{"compound": "Sr6Cu(CN2)2N3", "space_group": "P21/c", "method": "DFT-r2SCAN", "nearest neighbours (C–N) [Å]": 1.23, "nearest neighbours (Cu–N) [Å]": 1.88, "nearest neighbours (Sr–N) [Å]": 2.54}
{"compound": "Fr2Pb3I8", "space_group": "C2/m", "method": "r²SCAN+rVV10", "energy above hull [meV/atom]": 59, "density [g/cm³]": 5.09, "formation energy with spin-orbit coupling [eV/atom]": -0.946}
{"compound": "Ca2Ir2Si2B", "space_group": "C2/m", "method": "DFT-r2SCAN", "unscreened plasma energy of free electrons [eV]": 3.25, "least unscreened plasma energy over polarisations [eV]": 2.00, "lowest plasmon [eV]": 17.12, "sunlight absorbed by an opaque piece [%]": 54, "daylight through a 10 nm film [%]": 37, "width of hyperbolic range [eV]": 0.00}
{"compound": "YRu", "space_group": "P63/mmc", "method": "DFT-r2SCAN", "states at the Fermi level per eV per atom of its element (Y 4d)": 0.30, "states at the Fermi level per eV per atom of its element (Ru 4d)": 0.35}
{"compound": "CuTaS3", "space_group": "P21/m", "method": "r²SCAN+rVV10", "elastic constant (C46) [GPa]": -0.2}
{"compound": "1T-hafnium(IV) telluride", "system": "zirconium-for-hafnium substitution (Zr_Hf), 1 in 9", "method": "SOGGA", "remark": "doubtful: it includes the strain energy of another functional's geometry", "substitution energy [eV]": -0.22}
{"compound": "Zr2Rh12Si7", "space_group": "P-3", "method": "DFT-r2SCAN", "volume [Å³/atom]": 14.4}
{"compound": "C12H17NO4S", "space_group": "P21", "method": "r²SCAN+rVV10", "quadrupole coupling size (S) [MHz]": 38.8, "highest NQR line (S) [MHz]": 21.1}
{"compound": "Mn3FeP4", "space_group": "Pm", "method": "DFT-HSE06", "calculated band gap [eV]": 0.00}
{"compound": "ordered Hf0.5Zr0.5Pt2Al", "space_group": "P-6m2", "method": "DFT-r2SCAN", "states at the Fermi level [per eV per atom]": 0.48}
{"compound": "Ga2AlP3", "space_group": "Cm", "system": "at 1 GPa", "method": "DFT-r2SCAN", "volume [Å³/atom]": 20.1}
{"compound": "YFe2Ge2", "space_group": "I4/mmm", "method": "DFT-r2SCAN", "volume [Å³/atom]": 16.7}
{"compound": "ZrWSe4", "space_group": "Cm", "method": "r²SCAN+D3(BJ)", "density [g/cm³]": 7.253, "mean distance to the nearest neighbour [Å]": 2.572, "lattice constant a [Å]": 13.05, "lattice constant b [Å]": 3.454, "lattice constant c [Å]": 6.092, "β of the conventional cell [°]": 99.96}
{"compound": "Mg4Nb2O9", "space_group": "P-3c1", "method": "DFT-r2SCAN", "calculated band gap [eV]": 4.16}
{"compound": "TiGeO4", "space_group": "Cmmm", "system": "+0.75% uniaxial strain along [001]", "method": "PET-MAD-S 1.6 (machine-learned potential)", "mean lattice thermal conductivity at 300 K [W/(m K)]": 18.74, "mean lattice thermal conductivity at 300 K with a single isotope of each element [W/(m K)]": 19.02}
{"compound": "ordered Hf0.5Zr0.5N", "space_group": "P63/mmc", "method": "DFT-r2SCAN", "calculated band gap with spin-orbit coupling [eV]": 0.00}
{"compound": "Ir3ZnGa2", "space_group": "P4/mmm", "method": "DFT-r2SCAN", "reflectance (450 nm) [%]": 45, "reflectance (550 nm) [%]": 46, "reflectance (633 nm) [%]": 46, "reflectance (650 nm) [%]": 47}
{"compound": "Li2NiTiO4", "space_group": "P2/m", "method": "r²SCAN+U", "net magnetic moment [μB/atom]": 0.00}
{"compound": "Ag2ZnSnSe3S", "space_group": "Cm", "method": "r²SCAN0", "volume [Å³/atom]": 25.3}
{"compound": "lanthanum diiodide (LaI2)", "space_group": "I4/mmm", "method": "r²SCAN+rVV10", "width of hyperbolic range [eV]": 0.38, "mean interband ε2 from 800 to 2500 nm": 4.1}
{"compound": "ordered MgSnAs1.5P0.5", "space_group": "C2", "system": "at 300 K", "method": "r²SCAN+rVV10", "lattice thermal conductivity (a) [W/(m K)]": 13, "lattice thermal conductivity (b) [W/(m K)]": 12, "lattice thermal conductivity (c) [W/(m K)]": 11}
{"compound": "Si5C3", "space_group": "Amm2", "system": "at 12 GPa", "method": "DFT-r2SCAN", "density of states within about 0.2 eV of the Fermi level [states/eV per atom]": 0.251}
{"compound": "Ac4RhIr2", "space_group": "C2/m", "method": "DFT-r2SCAN", "states at the Fermi level [per eV per atom]": 0.51}
{"compound": "Sr3Ta electrode on a-Al2O3", "method": "DFT-r2SCAN", "remark": "a learned potential made the glass", "work function of the parted electrode [eV]": 2.550}
{"compound": "Zr6SiBi2", "space_group": "P-62m", "method": "DFT-r2SCAN", "field gradient Vzz (Si) [×10²¹ V/m²]": -2.49, "field gradient's asymmetry (Si)": 0.00, "field gradient Vzz (Bi) [×10²¹ V/m²]": 5.97, "field gradient's asymmetry (Bi)": 0.00, "quadrupole coupling size (Bi) [MHz]": 60.9, "highest NQR line (Bi) [MHz]": 10.2}
{"compound": "monoclinic Cu6Sn5", "expt.": "bulk modulus = 84.4 GPa (ultrasonic pulse-echo)", "method": "revPBE", "bulk modulus [GPa]": 74}
{"compound": "CuZnCl3", "space_group": "C2/m", "method": "r²SCAN+rVV10", "energy above hull [meV/atom]": 60, "cohesive energy [eV/atom]": 3.00, "density [g/cm³]": 3.50}
{"compound": "LiYCl4", "space_group": "C2/m", "method": "rVV10", "bulk modulus [GPa]": 19}
{"compound": "GdOs2Al2B", "space_group": "P4/mmm", "method": "DFT-r2SCAN", "mean interband ε2 from 800 to 2500 nm": 26}
{"compound": "Zn3In2S6", "space_group": "P3m1", "method": "BEEF-vdW", "formation energy [eV/atom]": -0.65}
{"compound": "Zr3Mn2Cu", "space_group": "P4/mmm", "method": "DFT-r2SCAN", "volume [Å³/atom]": 18.5}
{"compound": "Mg2Au3Zn4", "space_group": "C2/m", "method": "DFT-r2SCAN", "field gradient Vzz (Mg) [×10²¹ V/m²]": 1.54, "field gradient's asymmetry (Mg)": 0.02, "quadrupole coupling size (Mg) [MHz]": 7.41, "highest NQR line (Mg) [MHz]": 2.22}